Calculated properties

## tetragonal UPt₂GaSi [P4/nmm]
PET-OMat, by thermodynamic integration results
melting temperature from a universal interatomic potential: 1142 K
melting enthalpy ΔHm from a foundation-model potential: 89.0 kJ/mol
volume change on melting (universal potential): 2.4 %

## LuRhGe [Pnma]
PET-MAD, by thermodynamic integration results
melting temperature from a universal interatomic potential: 1892 K
melting enthalpy ΔHm from a foundation-model potential: 94.5 kJ/mol
volume change on melting (universal potential): 7.8 %

## tetragonal TiNbAl₆ [P4/mmm]
PET-MAD, by thermodynamic integration results
melting temperature from a universal interatomic potential: 1843 K
melting enthalpy ΔHm from a foundation-model potential: 276.0 kJ/mol
volume change on melting (universal potential): 10.3 %

## cubic Ti₃Ni₂₀B₆ [Fm3̄m]
PET-OMat, by thermodynamic integration results
melting temperature from a universal interatomic potential: 1482 K
melting enthalpy ΔHm from a foundation-model potential: 626 kJ/mol
volume change on melting (universal potential): 4.9 %

## C15 ScAl2 [Fd-3m]
PET-MAD, by thermodynamic integration results
melting temperature from a universal interatomic potential: 1762 K
melting enthalpy ΔHm from a foundation-model potential: 82.2 kJ/mol
volume change on melting (universal potential): 9.0 %
experimental value: melting point = 1693 K

## hexagonal Zr₅Sn₃B [P6₃/mcm]
PET-MAD, by thermodynamic integration results
melting temperature from a universal interatomic potential: 2447 K
melting enthalpy ΔHm from a foundation-model potential: 438.3 kJ/mol
volume change on melting (universal potential): 9.2 %